Simulation summary

At the HSE06 level, AgBO2 (Cc, #9) shows a calculated direct band gap of 2.83 eV and a calculated band gap with SOC of 2.75 eV.
At the r2SCAN level, Al2CuY2 (C2/m, #12) shows a Drude plasma energy ħΩ_p of 2.72 eV, a r.m.s. Fermi speed of 3.42 ×10⁵ m/s, a product of electrical resistivity ρ and carrier mean free path λ of 23.9 ×10⁻¹⁶ Ω m², a ħω_p,min of 2.19 eV, a maximum plasma frequency of 3.18 eV and a resistivity scaling figure of merit ρλ for the best axis of 17.7 ×10⁻¹⁶ Ω m².
At the HLE16 level, Cs2SnBrI3 (Immm) (remark: doubtful) shows a mean clamped-ion dielectric constant of 3.861 and a n∞ (orientational average) of 1.965.
According to vdW-DF3-opt2, stannite-type CdCu2GeTe4 (at 2 GPa) has a softest optical mode frequency at q = 0 (negative if unstable) of 31.48 cm-1.
According to r2SCAN, YAsS (Pnma, #62) has a single-axis rms displacement u_rms (Y, 0 K) of 0.038 Å, a single-axis rms displacement u_rms (As, 0 K) of 0.041 Å and a single-axis rms displacement u_rms (S, 0 K) of 0.048 Å.
According to r²SCAN+rVV10, Y8GeAs3Te4 (R-3m, #166) has an elastic stiffness constant C11 of 135 GPa, an elastic stiffness constant C12 of 35.6 GPa, an elastic stiffness constant C13 of 50.5 GPa, an elastic stiffness constant C33 of 116 GPa, an elastic stiffness constant C44 of 61.6 GPa and an elastic stiffness constant C14 of -20.9 GPa.
At the r2SCAN level, TaIrGe (F-43m) (+2.4% biaxial strain in the (110) plane, other dimensions held) shows a calculated E_gap of 1.15 eV. Experimentally, unstrained TaIrGe (cubic half-Heusler (LiAlSi-type), F-43m) has a band gap of 1.64 eV (ceramic, 300 K, UV-vis diffuse reflectance).
According to r²SCAN+rVV10 with HSE06 band edges, a chalcopyrite MgGeAs2 (101)/rhombohedral MgPdF6 (11-20) heterostructure has an Ev(film) - Ev(substrate) of 3.14 eV and an Ec(film) - Ec(substrate) of 0.42 eV.